Formula & Space group & System & Functional & Remark & Calculated band gap [eV] & measured \\
\hline
tetragonal RbPbTe2 & I4/mcm, tetragonal & - & optB86b-vdW & - & 0.0 & - \\
monoclinic hafnium(IV) nitride & C2/m, monoclinic & - & HSE06 hybrid DFT & - & 1.9 & Hf3N4 (I-43d): band gap = 2.05 eV (soft X-ray absorption and emission spectroscopy) \\
rhombohedral Li8CeS6 & R-3, rhombohedral & - & HSE06 hybrid DFT & - & 2.6 & - \\
orthorhombic Cs2Ni3S4 & Fmmm, orthorhombic & - & r²SCAN+rVV10 & - & 1.1 & - \\
orthorhombic BaTm2CuO5 & Pnma, orthorhombic & - & HSEsol & 4f levels left out & 3.7 & - \\
ZrTi3Ta4Si4 & I4mm & - & r2SCAN meta-GGA & - & 0.0 & - \\
monoclinic V2Mo3O12 & P2_1/c, monoclinic & - & HSE06 hybrid DFT & - & 2.5 & - \\
Sc2MnPd5 & Pbam & - & r2SCAN meta-GGA & - & 0.0 & - \\
orthorhombic InGa4As2Sb3 & Imm2, orthorhombic & - & r²SCAN+SOC & - & 0.0 & - \\
triclinic Cs8CmO6 & P-1, triclinic & - & HSE06 hybrid DFT & - & 1.8 & - \\
orthorhombic La3Zn2Sn2 (010) & Immm, orthorhombic & 9.0-Å-thick slab & HSE06 hybrid DFT & - & 0.0 & - \\
PdNbI6 & C2/m & - & HSE06 hybrid DFT & - & 1.4 & - \\
orthorhombic Na2Mg2FeH8 & Pbam, orthorhombic & - & HSE06 hybrid DFT & - & 4.0 & - \\
monoclinic K2LiTe2 & C2/m, monoclinic & - & HSE06 hybrid DFT & - & 2.0 & - \\
perovskite CaCoH3 & - & - & HSE06 hybrid DFT & - & 3.7 & - \\
orthorhombic lithium gallate & Pna2_1, orthorhombic & using the r²SCAN-relaxed structure & G0W0@r²SCAN & - & 6.2 & band gap = 5.6 eV (powder, optical band gap) \\
TlHg3As2Cl3 & Pbcm & - & r²SCAN+rVV10 & - & 1.4 & - \\
tetragonal SRO & I4/mcm, tetragonal & under 4.5 GPa & PBEsol+DMFT & - & 0.0 & SrRuO3 (phase not stated) at ambient pressure: band gap = 0 eV (metallic, no gap) \\
NbMo4Ir5 & P4/mmm & - & r2SCAN meta-GGA & - & 0.0 & - \\
cubic SnSSe (001) & F-43m, cubic & 10.6-Å-thick slab & HSE06 hybrid DFT & - & 1.2 & SnSSe (alloy, P-3m1): band gap = 1.59 eV (nanostructure, diffuse reflectance) \\
tetragonal SrMg2Ir2 & I4/mmm, tetragonal & - & HSE06 hybrid DFT & - & 0.0 & - \\
monoclinic tritin tetroxide & P2_1/c, monoclinic & - & MS0 & - & 1.9 & Sn3O4 (P21/c): band gap = 2.61 eV (nanostructure, diffuse reflectance) \\
K2Cr4O13 & Pc & - & HSE06 hybrid DFT & - & 3.3 & - \\
orthorhombic Cs2As3 & Fmmm, orthorhombic & - & evGW0@r²SCAN & - & 1.6 & - \\